rock-salt NaBr [Fm-3m] by DFT (LDA) => mean coefficient of linear thermal expansion at room temperature 34.06 ×10⁻⁶ K⁻¹, mean Gruneisen parameter ⟨γ⟩ (300 K) 1.649, isobaric heat capacity C$_{p}$ at room temperature 50.78 J/(mol K), S(298.15 K) 82.36 J/(mol K); vs expt.: linear thermal expansion coefficient = 41.9 10⁻⁶/K (295 K, compiled room-temperature measurements), Grüneisen parameter = 1.57 (298 K), heat capacity = 52.3 J/(mol K) (B1, 298 K), standard entropy = 20 cal/(mol K) (298 K)
MgCuSn [F-43m, cubic] by PET-OMAD-S (machine-learned potential) => mean coefficient of linear thermal expansion at room temperature 17.43 ×10⁻⁶ K⁻¹, mean Gruneisen parameter ⟨γ⟩ (300 K) 1.739, isobaric heat capacity C$_{p}$ at room temperature 72.96 J/(mol K), S(298.15 K) 104.43 J/(mol K)
AuIn2 [Fm-3m] by DFT (r2SCAN) => mean coefficient of linear thermal expansion at room temperature 19.48 ×10⁻⁶ K⁻¹, mean Gruneisen parameter ⟨γ⟩ (300 K) 2.254, isobaric heat capacity C$_{p}$ at room temperature 77.07 J/(mol K), S(298.15 K) 140.76 J/(mol K)
Pt by DFT-PBEsol => mean coefficient of linear thermal expansion at room temperature 8.299 ×10⁻⁶ K⁻¹, mean Gruneisen parameter ⟨γ⟩ (300 K) 2.578, isobaric heat capacity C$_{p}$ at room temperature 25.79 J/(mol K), S(298.15 K) 40.91 J/(mol K); vs expt.: linear thermal expansion coefficient = 9 10⁻⁶/K (fcc, 293 K), Grüneisen parameter = 2.54 (fcc), heat capacity = 25.4 J/(mol K) (fcc), standard entropy = 41.63 J/(mol K) (298.15 K)
CsCl-type InLa [Pm-3m, cubic] by DFT-PBEsol => mean coefficient of linear thermal expansion at room temperature 11.97 ×10⁻⁶ K⁻¹, mean Gruneisen parameter ⟨γ⟩ (300 K) 1.394, isobaric heat capacity C$_{p}$ at room temperature 50.66 J/(mol K), S(298.15 K) 99.30 J/(mol K)
Mo$_{3}$C$_{2}$P [R32, rhombohedral] by DFT-PBEsol => mean coefficient of linear thermal expansion at room temperature 4.637 ×10⁻⁶ K⁻¹, mean Gruneisen parameter ⟨γ⟩ (300 K) 1.526, isobaric heat capacity C$_{p}$ at room temperature 116.16 J/(mol K), S(298.15 K) 99.18 J/(mol K)
MgTe [F-43m] by DFT (r2SCAN) => mean coefficient of linear thermal expansion at room temperature 5.700 ×10⁻⁶ K⁻¹, mean Gruneisen parameter ⟨γ⟩ (300 K) 0.562, isobaric heat capacity C$_{p}$ at room temperature 47.02 J/(mol K), S(298.15 K) 75.24 J/(mol K); vs expt.: MgTe (phase not stated): standard entropy = 74.5 J/(mol K) (298 K)
CuAl [Pmmn, orthorhombic] by PET-OMAD-S (machine-learned potential) => mean coefficient of linear thermal expansion at room temperature 17.14 ×10⁻⁶ K⁻¹, mean Gruneisen parameter ⟨γ⟩ (300 K) 1.999, isobaric heat capacity C$_{p}$ at room temperature 47.08 J/(mol K), S(298.15 K) 58.10 J/(mol K); vs expt.: CuAl (body-centred orthorhombic): linear thermal expansion coefficient = 11.9 10⁻⁶/K; CuAl (C2/m): heat capacity = 48.2 J/(mol K) (298 K)
wurtzite BeO by DFT-PBEsol => mean coefficient of linear thermal expansion at room temperature 4.342 ×10⁻⁶ K⁻¹, mean Gruneisen parameter ⟨γ⟩ (300 K) 0.912, isobaric heat capacity C$_{p}$ at room temperature 25.86 J/(mol K), S(298.15 K) 14.212 J/(mol K); vs expt.: linear thermal expansion coefficient = 7.5 10⁻⁶/K (100% pure), Grüneisen parameter = 1.27 (bromellite, 298 K), heat capacity = 25.02 J/(mol K) (hexagonal), standard entropy = 14 J/(mol K) (298 K)
YSc$_{3}$Pt$_{4}$Sb$_{4}$ [P-43m, cubic] by PET-OMAD-S (machine-learned potential) => mean coefficient of linear thermal expansion at room temperature 9.116 ×10⁻⁶ K⁻¹, mean Gruneisen parameter ⟨γ⟩ (300 K) 1.730, isobaric heat capacity C$_{p}$ at room temperature 289.2 J/(mol K), S(298.15 K) 433.3 J/(mol K)
AgGaO2 [C2/m] by DFT-PBEsol => mean coefficient of linear thermal expansion at room temperature 7.499 ×10⁻⁶ K⁻¹, mean Gruneisen parameter ⟨γ⟩ (300 K) 1.224, isobaric heat capacity C$_{p}$ at room temperature 80.60 J/(mol K), S(298.15 K) 90.72 J/(mol K)
MgGeAs$_{2}$ [I-42d, tetragonal] by DFT (r2SCAN) => mean coefficient of linear thermal expansion at room temperature 4.910 ×10⁻⁶ K⁻¹, mean Gruneisen parameter ⟨γ⟩ (300 K) 0.570, isobaric heat capacity C$_{p}$ at room temperature 92.12 J/(mol K), S(298.15 K) 127.64 J/(mol K)
fluorite-type CoSi$_{2}$ [Fm-3m, cubic] by DFT (r2SCAN) => mean coefficient of linear thermal expansion at room temperature 7.822 ×10⁻⁶ K⁻¹, mean Gruneisen parameter ⟨γ⟩ (300 K) 1.673, isobaric heat capacity C$_{p}$ at room temperature 64.23 J/(mol K), S(298.15 K) 59.43 J/(mol K); vs expt.: linear thermal expansion coefficient = 10 10⁻⁶/K, heat capacity = 65.47 J/(mol K) (298.15 K), standard entropy = 15.3 cal/(mol K) (CaF2 type, 298 K)
Ag$_{3}$VTe$_{4}$ [P-43m, cubic] by DFT (r2SCAN) => mean coefficient of linear thermal expansion at room temperature 13.12 ×10⁻⁶ K⁻¹, mean Gruneisen parameter ⟨γ⟩ (300 K) 0.651, isobaric heat capacity C$_{p}$ at room temperature 193.92 J/(mol K), S(298.15 K) 356.24 J/(mol K)
GaAlSe3 [Cc] by DFT-PBEsol => mean coefficient of linear thermal expansion at room temperature 9.942 ×10⁻⁶ K⁻¹, mean Gruneisen parameter ⟨γ⟩ (300 K) 0.590, isobaric heat capacity C$_{p}$ at room temperature 115.90 J/(mol K), S(298.15 K) 173.80 J/(mol K)
rock salt CsBr [Fm-3m, cubic] by DFT (r2SCAN) => mean coefficient of linear thermal expansion at room temperature 35.13 ×10⁻⁶ K⁻¹, mean Gruneisen parameter ⟨γ⟩ (300 K) 1.535, isobaric heat capacity C$_{p}$ at room temperature 51.92 J/(mol K), S(298.15 K) 116.76 J/(mol K); vs expt.: CsBr (Pm-3m): Grüneisen parameter = 1.93 (expansion), heat capacity = 52.93 J/(mol K) (298 K), standard entropy = 113.1 J/(mol K) (298.15 K, evaluated compilation); CsBr (cubic, Pm-3m): linear thermal expansion coefficient = 48 10⁻⁶/K (single crystal)
K$_{4}$Li$_{4}$SeS$_{3}$ [I4mm, tetragonal] by PET-OMAD-S (machine-learned potential) => mean coefficient of linear thermal expansion at room temperature 27.26 ×10⁻⁶ K⁻¹, mean Gruneisen parameter ⟨γ⟩ (300 K) 1.308, isobaric heat capacity C$_{p}$ at room temperature 282.2 J/(mol K), S(298.15 K) 369.6 J/(mol K)
SrPb3S4 [Pm-3m] by DFT (LDA) => mean coefficient of linear thermal expansion at room temperature 17.09 ×10⁻⁶ K⁻¹, mean Gruneisen parameter ⟨γ⟩ (300 K) 2.084, isobaric heat capacity C$_{p}$ at room temperature 197.92 J/(mol K), S(298.15 K) 331.20 J/(mol K)
MnNb [Pm-3m, cubic] by DFT (LDA) => mean coefficient of linear thermal expansion at room temperature 6.024 ×10⁻⁶ K⁻¹, mean Gruneisen parameter ⟨γ⟩ (300 K) 1.657, isobaric heat capacity C$_{p}$ at room temperature 46.58 J/(mol K), S(298.15 K) 53.78 J/(mol K)
NbAl3 [R-3m] by DFT-PBEsol => mean coefficient of linear thermal expansion at room temperature 12.39 ×10⁻⁶ K⁻¹, mean Gruneisen parameter ⟨γ⟩ (300 K) 2.013, isobaric heat capacity C$_{p}$ at room temperature 92.44 J/(mol K), S(298.15 K) 102.72 J/(mol K)
BeCd$_{3}$Te$_{4}$ [Cm, monoclinic] by DFT-PBEsol => mean coefficient of linear thermal expansion at room temperature 5.114 ×10⁻⁶ K⁻¹, mean Gruneisen parameter ⟨γ⟩ (300 K) 0.525, isobaric heat capacity C$_{p}$ at room temperature 190.08 J/(mol K), S(298.15 K) 344.32 J/(mol K)
B2 AlRu [Pm-3m, cubic] by DFT-PBEsol => mean coefficient of linear thermal expansion at room temperature 7.869 ×10⁻⁶ K⁻¹, mean Gruneisen parameter ⟨γ⟩ (300 K) 1.822, isobaric heat capacity C$_{p}$ at room temperature 45.88 J/(mol K), S(298.15 K) 51.04 J/(mol K)
rock-salt NaF [Fm-3m] by DFT-PBEsol => mean coefficient of linear thermal expansion at room temperature 32.20 ×10⁻⁶ K⁻¹, mean Gruneisen parameter ⟨γ⟩ (300 K) 1.573, isobaric heat capacity C$_{p}$ at room temperature 47.32 J/(mol K), S(298.15 K) 51.74 J/(mol K); vs expt.: linear thermal expansion coefficient = 36 10⁻⁶/K (293 K), Grüneisen parameter = 1.499 (rock salt, 295 K, from expansion, bulk modulus, heat capacity), heat capacity = 11 cal/(mol K) (298 K), standard entropy = 51.21 J/(mol K) (298 K)
Ga$_{2}$BiSb [P-4m2, tetragonal] by PET-OMAD-S (machine-learned potential) => mean coefficient of linear thermal expansion at room temperature 6.817 ×10⁻⁶ K⁻¹, mean Gruneisen parameter ⟨γ⟩ (300 K) 0.668, isobaric heat capacity C$_{p}$ at room temperature 96.52 J/(mol K), S(298.15 K) 171.60 J/(mol K)